DFT results

Within HSE06, Li2AgPuBr8 (No. 2) is found to have a theoretical least direct gap of 0.96 eV.
NaTaO2 (P63/mmc) was studied in HSE06, where its theoretical least direct gap equals 2.38 eV.
Within HSE06, Ni4TiGeO8 (No. 216) is found to have a theoretical least direct gap of 4.18 eV.
Within HSE06, orthorhombic BaH2 is found to have a theoretical least direct gap of 4.43 eV and a theoretical band gap with spin-orbit coupling of 3.84 eV.
ordered HgAs0.5P1.5 (No. 7) was studied in HSE06, where its theoretical least direct gap equals 1.64 eV.
Within HSE06, C20H14Cl6Hg3N4 (No. 2) is found to have a theoretical least direct gap of 2.69 eV, a theoretical band gap with spin-orbit coupling of 2.52 eV and a theoretical least direct gap with spin-orbit coupling of 2.69 eV.
Within HSE06, AgRuF5 (No. 15) is found to have a theoretical least direct gap of 2.31 eV.
Within HSE06, RbLaSe4 (No. 125) is found to have a theoretical least direct gap of 2.25 eV and a theoretical band gap with spin-orbit coupling of 1.58 eV.
Ca4MgSe5 (R-3m) was studied in GW (G0W0@r²SCAN), where its theoretical least direct gap equals 4.70 eV, its quasiparticle weight at valence top equals 0.79, its quasiparticle weight at conduction bottom equals 0.81, its theoretical band gap with spin-orbit coupling equals 3.90 eV and its theoretical least direct gap with spin-orbit coupling equals 4.59 eV.
Within r2SCAN, YCuSe2 (No. 12) is found to have a theoretical least direct gap of 1.48 eV.
Within HSE06, KMgH2F (P4/mmm) is found to have a theoretical least direct gap of 4.88 eV and a theoretical band gap with spin-orbit coupling of 4.26 eV.
BaAu2SnSe3S (P1) was studied in r²SCAN+rVV10, where its theoretical least direct gap equals 0.97 eV and its theoretical band gap with spin-orbit coupling equals 0.84 eV.
Within HSE06, TiBr4 (No. 205) is found to have a theoretical least direct gap of 4.14 eV.
Within HSE06, CuMg2AlSe4 (No. 121) is found to have a theoretical least direct gap of 2.76 eV.
RaBaWO5 (No. 62) was studied in HSE06, where its theoretical least direct gap equals 4.29 eV.
LiInAl2Cl8 (P-3m1) was studied in r²SCAN+rVV10, where its theoretical least direct gap equals 4.74 eV.
Ca3GeCl8 (No. 166) was studied in HSE06, where its theoretical least direct gap equals 4.92 eV and its theoretical band gap with spin-orbit coupling equals 4.64 eV.
Tl3TcF7 (No. 8) was studied in HSE06, where its theoretical least direct gap equals 3.90 eV.
Within r2SCAN, SrY2O4 (No. 227) is found to have a theoretical least direct gap of 4.59 eV. When SrY2O4 (Pnma) is measured, the band gap is 6.1 eV (vacuum-ultraviolet reflectance).
Sr2Co2O5 (No. 8) was studied in HSE06, where its theoretical least direct gap equals 3.54 eV.
Within HSE06, CsRbHfWB2O9 (No. 9) is found to have a theoretical least direct gap of 5.75 eV.
Within HSE06, AgGaS2 (No. 10) is found to have a theoretical least direct gap of 1.90 eV. In experiments on AgGaS2 (chalcopyrite, I-42d), the band gap is 2.7 eV (298 K).
Within HSE06, Cs2RbGaF6 (No. 225) is found to have a theoretical least direct gap of 8.50 eV and a theoretical band gap with spin-orbit coupling of 8.50 eV.
Within HSE06, Cs5AsP4Se12 (No. 84) is found to have a theoretical least direct gap of 2.42 eV and a theoretical band gap with spin-orbit coupling of 2.37 eV.
Within HSE06, C14H15NO4 (No. 15) is found to have a theoretical least direct gap of 4.68 eV and a theoretical band gap with spin-orbit coupling of 4.36 eV.
Within HSE06, Cu2BeSiTe4 (I-42m) is found to have a theoretical least direct gap of 1.07 eV, a theoretical band gap with spin-orbit coupling of 0.60 eV and a theoretical least direct gap with spin-orbit coupling of 0.83 eV.
Within r²SCANh, hexagonal Ga2S3 is found to have a theoretical least direct gap of 2.98 eV, a theoretical band gap with spin-orbit coupling of 2.97 eV, a density of 3.57 g/cm³ and an energy above competing phases of -33 meV/atom. Experimentally, Ga2S3 (Cc) has a band gap of 3.4 eV, a band gap of 3.2 eV and a density of 3.6 g/cm³.
PtO2(O2) (C2/m) was studied in HSE06, where its theoretical least direct gap equals 3.46 eV and its theoretical band gap with spin-orbit coupling equals 3.43 eV.
Within HSE06, Cs2RbAlH6 (No. 225) is found to have a theoretical least direct gap of 4.26 eV and a theoretical band gap with spin-orbit coupling of 3.86 eV.
Cu2GaAlS4 (I-4) was studied in r2SCAN, where its theoretical least direct gap equals 1.71 eV.
Na2PmPuTe4 (No. 10) was studied in r²SCAN+rVV10 (remark: 4f levels left out), where its theoretical least direct gap equals 0.86 eV and its theoretical band gap with spin-orbit coupling equals 0.59 eV.
MnGe2Se4 (No. 11) was studied in HSE06, where its theoretical least direct gap equals 1.21 eV.